Computed values

compound, space group, case, method, remark, volume [Å³/atom], experimental value
tetragonal SrAuPdSi2, I-4m2, -, DFT (r2SCAN), -, 19.1, -
monoclinic Nb4Fe5Ni2Si, C2/m, -, DFT (r2SCAN), -, 13.3, -
tetragonal CaNiSnGe2, I4mm, -, DFT (r2SCAN), -, 20.0, -
rhombohedral Li2TlPBr6, R-3, -, r²SCAN+rVV10+SOC, -, 28.9, -
orthorhombic LaRhAl, Pnma, -, DFT (r2SCAN), -, 21.0, -
trigonal Rb2AgRhH6, P-3m1, -1.5% isotropic strain within the (0001) plane, DFT (r2SCAN), -, 15.9, -
orthorhombic CaRhZn, Imma, -, DFT (r2SCAN), -, 17.9, -
monoclinic WIrRh, P21/m, -, MACE-MPA-0 (machine-learned potential), -, 14.7, -
Rb2NbOF5, I4mm, -, DFT (r2SCAN), -, 18.8, -
MgZnO2, P-6m2, +2% biaxial strain in the (10-10) plane, DFT (LDA), -, 11.0, -
orthorhombic TiSnO4, Cmmm, -, DFT (r2SCAN), -, 11.2, -
tetragonal Ba4AlSb4, P42/nmc, -, r²SCAN+rVV10, -, 39.6, -
trigonal Ag2SbGaO4, P-3m1, -, MACE-MPA-0 (machine-learned potential), -, 14.8, -
Ag3Ti2S6, R-3, -, r²SCAN+rVV10, -, 20.4, -
trigonal CdZn2Se2Te, P3m1, -, PET-OMAD-S+D3(BJ) (machine-learned potential), -, 25.2, -
monoclinic Rb2NpI4Br2, C2/m, -, r²SCAN+rVV10, -, 41.0, -
monoclinic SrO4, P2/m, -, DFT (r2SCAN), -, 14.8, -
Sr2SnGeTe4, P2/m, -, r²SCAN+rVV10, -, 33.4, -
orthorhombic Al2SiO5, Cmcm, -, rigid-ion Morse (force field), doubtful: it relaxed to a cell whose proportions differ from the given one's by over 8%, 9.4, Al2SiO5 (P-1): volume 9.19 Å³/atom (diffraction)
PtAuPb2, P-3m1, -, PET-OMat-S (machine-learned potential), -, 24.8, -
monoclinic Hf2MnGe2, C2/m, -, DFT (r2SCAN), -, 17.2, -
TaRhP, Pnma, -, DFT (r2SCAN), -, 14.1, -
Sr4AsP, Cmcm, -, DFT (r2SCAN), -, 32.0, -
tetragonal TaPd5Cu2, I4/mmm, -, DFT (r2SCAN), -, 14.2, -
In2S, Cmcm, -, DFT (PBEsol), -, 23.9, -
orthorhombic Hf2Co3Si4, Pbcn, -, DFT (r2SCAN), -, 13.0, -
gahnite (ZnAl2O4), -, -, DFT (PBEsol), -, 9.5, volume 9.46 Å³/atom (diffraction)
monoclinic BaPd2S4, P21/m, -, DFT (PBEsol), -, 21.5, -
ScRuPtSn, I-4m2, -, r²SCAN+SOC, -, 16.7, -
Cd2Zn2Se3Te, P3m1, -, DFT (PBEsol), -, 26.5, -
Ga7Sb5As2, R3m, -, DFT (LDA), -, 26.2, -
orthorhombic AcNiZn2, Cmcm, -, DFT (r2SCAN), -, 20.0, -